{"compound": "C3IN", "space_group": "P21/m", "method": "r2SCAN+D3(BJ)", "V/N [A^3/atom]": 21.1}
{"compound": "orthorhombic Al₄NPAs₂", "space_group": "Amm2", "method": "DFT (PBEsol)", "V/N [A^3/atom]": 18.5}
{"compound": "monoclinic KRbLaYS₄", "space_group": "P2/m", "method": "HSE06 hybrid DFT", "V/N [A^3/atom]": 28.5}
{"compound": "tetragonal Sc₃MgAg₂", "space_group": "P4/mmm", "method": "r2SCAN meta-GGA", "V/N [A^3/atom]": 21.1}
{"compound": "In2CO", "space_group": "I-42d", "method": "HSE06 hybrid DFT", "V/N [A^3/atom]": 16.3}
{"compound": "NiCr2O6", "space_group": "P-1", "method": "r2SCAN+U", "V/N [A^3/atom]": 11.7}
{"compound": "RbY(TeO3)2", "space_group": "Pnma", "method": "vdW-DF-cx", "V/N [A^3/atom]": 17.3, "experiment": "volume 17.90 Å³/atom (298 K, diffraction)"}
{"compound": "tetragonal K₂BeGeSe₄", "space_group": "I4̄", "method": "r2SCAN+rVV10", "V/N [A^3/atom]": 26.0}